Calculations on ZrMgSe₂ (space group P6₃/mmc) with SCAN yield a volume of 20.1 Å³/atom.
With r2SCAN+rVV10, we obtain for ScK₂P₂S₇ (space group P1̄) a formation energy of -1.13 eV/atom.
Calculations on CaC₂O₂N₂ (space group R3c) with r2SCAN yield a refractive indices for light polarised (across c) of 1.869 and a refractive indices for light polarised (along c) of 1.563.
Calculations on CaSO₃ (space group P2₁/m) with r2SCAN yield a mean Bader charge (Ca) of 1.68 e, a mean Bader charge (S) of 2.60 e and a mean Bader charge (O) of -1.43 e.
With HSE06, we obtain for CeLiCsS₃ (space group P2₁/m) a theoretical least direct gap of 2.33 eV and a theoretical band gap with spin-orbit coupling of 2.14 eV.
With r2SCAN, we obtain for InHfAu₂ (space group P4/mmm) a formation energy of -0.38 eV/atom.
With r2SCAN, we obtain for WO₈P₂ (space group Pnma) a mean electron effective mass of 1.40 m_e.
Calculations on Al₅Ru₆Nb (space group Cmmm) with r2SCAN yield an elastic constant (C11) of 387 GPa, an elastic constant (C12) of 142 GPa, an elastic constant (C13) of 156 GPa, an elastic constant (C22) of 387 GPa, an elastic constant (C23) of 155 GPa and an elastic constant (C33) of 378 GPa.
Calculations on a Pb-for-Al substitution in AlCd₂LiSe₄ (space group I4̄) (1 in 5) with r2SCAN+rVV10 yield a substitution energy of 2.47 eV.
With r2SCAN+D3(BJ), we obtain for AuSe₂Br₆ (space group P1̄) (at 1 GPa) (remark: doubtful) a longest distance from Br to its first shell of neighbours of 2.553 Å.
With r2SCAN with HSE06 band edges, we obtain for interstitial H in BaHfF6 (space group Cmme) (in the growth that favours it most) a formation energy with Fermi level in mid gap of 1.14 eV.
With r2SCAN, we obtain for Mo2As3 (space group C2/m) a resistivity times mean free path along worst axis of 55.5 ×10⁻¹⁶ Ω m².
When HfSrO3 (Pnma) is measured, the band gap is 6.1 eV (film, spectroscopic ellipsometry). When HfSrO3 (perovskite) is measured, the density is 7.74 g/cm³ (from unit-cell volume). Calculations on HfSrO₃ (space group P4mm) with PBE0 yield a theoretical least direct gap of 6.41 eV and a density of 7.45 g/cm³.
Calculations on InLaSi (space group P6₃/mmc) with r2SCAN yield a density of states within about 0.2 eV of the Fermi level of 0.278 states/eV per atom.
With r2SCAN, we obtain for Zr₃HfSr₄O₁₂ (space group P1̄) (at 300 K) a median free path (heat carriers) of 30 nm, a median speed (heat carriers) of 3.1 km/s and a median lifetime (heat carriers) of 8.5 ps.
With r2SCAN+U, we obtain for MoCs₃F₆ (space group Fm3̄m) a formation energy of -2.97 eV/atom.
With HSE06+SOC, we obtain for electrons in β-ZnP2 (space group P21/c) a highest power factor over relaxation time (300 K) of 16 ×10¹⁰ W/(m K² s), a highest power factor over relaxation time (600 K) of 36 ×10¹⁰ W/(m K² s) and a highest power factor over relaxation time (900 K) of 52 ×10¹⁰ W/(m K² s).
Calculations on IrVO4 (space group I41md) (double counting: following, bands: r2scan, kelvin: 600) with r2SCAN+DMFT at 600 K yield a magnetic ions' share of the states at the poorer edge of the gap by DMFT, taken as 0 if there is no gap or a wide band sets it of 0.00 %.
Calculations on Zn₂AgTi (space group Fm3̄m) with PBEsol+SOC yield a lowest optical phonon at the zone centre (negative if imaginary) of 150.4 cm⁻¹.
With r2SCAN, we obtain for ZrMgSc₂N (space group P4/mmm) a wavelength (dip in reflectance) of 580 nm and a reflectance (dip in reflectance) of 41 %.
With r2SCAN+rVV10, we obtain for HfLi₂Cs₂Te₄ (space group C222) a distance to the next valence band of 0.69 eV.
Calculations on NiYGe (space group Imm2) with r2SCAN yield a resistivity times mean free path along worst axis of 51.4 ×10⁻¹⁶ Ω m².
Calculations on ZrS₂ (space group R3̄m) with r2SCAN+rVV10 yield a lowest optical phonon at the zone centre (negative if imaginary) of 161.1 cm⁻¹.
With r2SCAN+rVV10, we obtain for Sn₂MgSb₂ (space group Cmc2₁) a resistivity times mean free path along worst axis of 86.5 ×10⁻¹⁶ Ω m².
With r2SCAN, we obtain for ZnBe₄Pt (space group F4̄3m) a net magnetic moment of 0.00 μB/atom.
With r2SCAN, we obtain for C on Ga's site next to Sc on Ga's site in wurtzite GaN (space group P63mc) a binding energy (positive if they attract) (C_Ga(+2) + Sc_Ga(0) → C_Ga–Sc_Ga(+2)) of 0.65 eV and a binding energy (positive if they attract) (C_Ga(+1) + Sc_Ga(0) → C_Ga–Sc_Ga(+1)) of 0.46 eV.
Experiment gives H3PO4 (P21/c) a refractive index of 1.504 (at 589 nm, middle principal value). Calculations on H₃PO₄ (space group P2₁/c) with r2SCAN+rVV10 shifted to the HSE06 gap yield a refractive index at long wavelengths of 1.52, an electronic permittivity of 2.30, a refractive index at 589 nm of 1.52, a birefringence at long wavelengths of 0.029, a birefringence at 589 nm of 0.029 and a Abbe number of 93.
Calculations on SnLa₁₂Si₅ (space group Immm) with r2SCAN yield a states at the Fermi level of 0.71 per eV per atom.
With r2SCAN+U, we obtain for Mn₄MgO₈ (space group P1̄) a hole mass (at 17° from [01−1]) of 1.2 m_e and a hole mass (at 16° from c) of 5.3 m_e.
With r2SCAN, we obtain for Nb₂ZnSe₄ (space group C2/m) a permittivity at 633 nm (ε1) of 11 and a permittivity at 633 nm (ε2) of 5.5.
With r2SCAN+rVV10, we obtain for ZrZn₆Ba₆S₁₄ (space group I4/mcm) (at 600 K) a median free path (heat carriers) of 11 nm, a median speed (heat carriers) of 2.5 km/s and a median lifetime (heat carriers) of 3.6 ps.
With r2SCAN, we obtain for Ti6AgSn (space group P-6m2) an electrons per atom (filled shells, Sn 5p) of 3.3 and a band centre from the Fermi level (filled shells, Sn 5p) of -3.13 eV.